DFT results

Task: estimate the r2SCAN result for Zr6FePt2 [Amm2, no. 38].
Answer: shear modulus 34.3 GPa, Young's modulus 94.8 GPa, Poisson ratio 0.38, density 9.33 g/cm³, hydrostatic bulk modulus 134 GPa and universal anisotropy index 0.06

Q: What does r2SCAN+SOC give for WCo2Rh [Cmcm, no. 63]?
A: The orbital moments (spins along b, Co) is 0.058 μB, the orbital moments (spins along b, Rh) is 0.003 μB, the orbital moments (spins along c, Co) is 0.062 μB and the orbital moments (spins along c, Rh) is -0.004 μB.

Task: estimate the r2SCAN result for Rb2BaZn3F12 [R-3m, no. 166].
Answer: magnetisation 0.083 T and spin polarisation at Fermi level -100 %

Task: estimate the HSE06 result for InGa5P4As2 [P3m1, no. 156].
Answer: elastic constant C13 37.29 GPa, elastic constant C33 166.0 GPa, elastic constant C44 42.50 GPa, Poisson's ratio (Hill average) 0.243, Vickers hardness (empirical estimate) 7.310 GPa and longitudinal speed of sound in a polycrystal 5.551 km/s

Task: estimate the HSE06 result for CN [Pnnm] (-1.5% biaxial strain in the (010) plane).
Answer: volume 5.9 Å³/atom

Q: What does r2SCAN give for the (1 0 0) Sr3As2 surface [Immm, no. 71] (thickness t = 13.7 Å)?
A: The surface energy is 0.77 J/m2.

Task: estimate the r2SCAN result for the (01-11) Ni2Ga3 surface [P-3m1, no. 164] (Ga-terminated, with Ni beneath).
Answer: surface energy 1.37 J/m2

Q: What does r2SCAN+rVV10 give for Pm-3m SmRh(100) on Pbam Bi2Al4O9(001)?
A: The shortest distance across is 2.19 Å and the interface dipole is 0.37 eV.

Task: estimate the r2SCAN result for U4Ru7Ge6 [Im-3m, no. 229].
Answer: magnetisation 0.27 T and spin polarisation at Fermi level 60 %

Task: estimate the r2SCAN result for SrTi2O5 [C2].
Answer: static dielectric constant 40.1

Q: What does r2SCAN give for M'-type ErTaO4 (temperature: 600 K)?
A: The median free path (heat carriers) is 9.7 nm, the median speed (heat carriers) is 2.7 km/s and the median lifetime (heat carriers) is 3.6 ps.

Task: estimate the r2SCAN result for SrCaSi [Pnma].
Answer: electron Frohlich coupling 0.521, electron polaron binding 15 meV, electron polaron mass 0.30 m_e, hole Frohlich coupling 0.890, hole polaron binding 26 meV and mean longitudinal polar phonon 29 meV

Task: estimate the r2SCAN+rVV10 result for the KPrO2(10-14) [R-3m]/CuInS2(110) [I-42d] interface.
Answer: work of separation 0.702 J/m², shortest distance across 2.05 Å and interface dipole -1.68 eV

Q: What does r2SCAN+D3(BJ) give for the V_Sc^0 defect (site 2 of 4) in Sc5Al3N8 [P-4, no. 81] (32-atom simulation cell) (remark: doubtful: the cell, or its vacuum, may be too small for this result)?
A: The calculated widest gap near the Fermi level is 1.690 eV and the calculated gap between filled and empty levels is 0.000 eV.

Task: estimate the r2SCAN result for iridium-193 Mössbauer spectra of ZrIrSi2 [Cmcm, no. 63].
Answer: isomer shift against Ir metal (Ir) 1.02 mm/s

Q: What does r2SCAN give for ScIrBi [F-43m, no. 216]?
A: The absorption of a small sphere in water (400 to 700 nm) is 8.6 μm²/μm³ and the absorption of a small sphere in water (700 to 1350 nm) is 12 μm²/μm³.

Task: estimate the r2SCAN+rVV10 result for SrCu2Ge2 [I4/mmm].
Answer: ratio of the second-greatest to the greatest of the three principal plasma energies 0.80, share of sunlight that a flat surface absorbs 44 %, transmittance of daylight through a film 10 nm thick 40 %, plasmonic quality −ε1/ε2 at 633 nm 0.00, reflectance at 633 nm 34 % and contrast of the reflectance between polarisations at 633 nm 3 points

Q: What does r2SCAN give for CoNi12Ge3 [P4/mmm, no. 123]?
A: The resistivity times mean free path along worst axis is 36.5 ×10⁻¹⁶ Ω m² and the spin polarisation of current is 36 %.

Task: estimate the PBEsol result for W6RuC7 [P-6m2, no. 187].
Answer: bulk modulus 403 GPa

Q: What does HSE06 give for RbMgMnCl5 [C2/c]?
A: The sizes of the largest moments within atomic spheres (Mn) is 4.35 μB.

Q: What does r2SCAN give for Sr3Ni4Cu2P6 [Immm, no. 71]?
A: The resistivity times mean free path along worst axis is 25.9 ×10⁻¹⁶ Ω m².

Task: estimate the r2SCAN+rVV10 result for C12H9CdCl2N3 [P-1, no. 2].
Answer: nearest neighbours (N–H) 1.03 Å, nearest neighbours (C–H) 1.08 Å, nearest neighbours (C–N) 1.33 Å, nearest neighbours (H–Cl) 2.20 Å, nearest neighbours (Cd–N) 2.30 Å and nearest neighbours (Cd–Cl) 2.49 Å

Task: estimate the RPBE result for B2 HfRu [Pm-3m].
Answer: magnetic moment 0.00 μB/atom

Q: What does r2SCAN+rVV10 give for the V_Cd^0 defect in Cd4SeS3 [Pmn2_1, no. 31]?
A: The change of the net moment by a vacancy is 0.00 μB.

Task: estimate the HSE06 result for Ge_Si at the C54-TiSi2(111)/Si(001) interface (2D concentration of 1.12×10¹⁴ atoms per cm²) (remark: an idealized interface; the same calculation in r2SCAN failed its lab check).
Answer: energy relative to the main interface site (in place of Si, in the interior of Si) 0.03 eV, energy relative to the main interface site (in place of Si, in the third atomic layer of Si) 0.01 eV, energy relative to the main interface site (in place of Si, in the second atomic layer of Si) 0.00 eV and energy relative to the main interface site (in place of Si, in the interior of C54-TiSi2) 0.31 eV

Task: estimate the r2SCAN result for RbLi2Ga2(BO3)3 [P2/c, no. 13].
Answer: electronic permittivity 2.64, ionic permittivity 3.99, refractive index 1.62, birefringence 0.101, reflectance below the gap 0.057 and electronic polarisability 16.7 Å³ per formula unit

Q: What does r2SCAN give for T-YTaO4 [I41/a]?
A: The energy above hull is 15 meV/atom, the cohesive energy is 7.45 eV/atom, the density is 7.49 g/cm³ and the formation energy with spin-orbit coupling is -3.545 eV/atom.
As measured, YTaO4 (M' monoclinic, P2/c) has a formation enthalpy of -2067 kJ/mol (powder, 298 K, oxide melt solution calorimetry with literature oxide enthalpies). As measured, YTaO4 (phase not stated) has a density of 7.5 g/cm³ (Nb-activated phosphor).

Q: What does HSE06 give for PrLuO2I2 [P4mm, no. 99] (remark: 4f levels left out)?
A: The calculated least direct gap is 4.38 eV and the calculated band gap with spin-orbit coupling is 4.01 eV.

Q: What does r2SCAN give for Cu5Au2Zn5 [C2/m]?
A: The permittivity at 633 nm (ε1) is -14 and the permittivity at 633 nm (ε2) is 5.0.

Q: What does PBEsol give for V9InSn2 [Cmcm, no. 63]?
A: The formation energy is -0.04 eV/atom.

Task: estimate the HSE06 result for LiCaAs [Pnma, no. 62].
Answer: lattice thermal conductivity in its best direction at 300 K by the Boltzmann equation in HSE06 6.24 W/(m K)

Q: What does r2SCAN+rVV10 give for the Zn3P2(001) [P4_2/nmc]/Ge(100) [Fd-3m] interface?
A: The work of separation is 1.35 J/m², the shortest distance across is 2.38 Å and the interface dipole is -0.770 eV.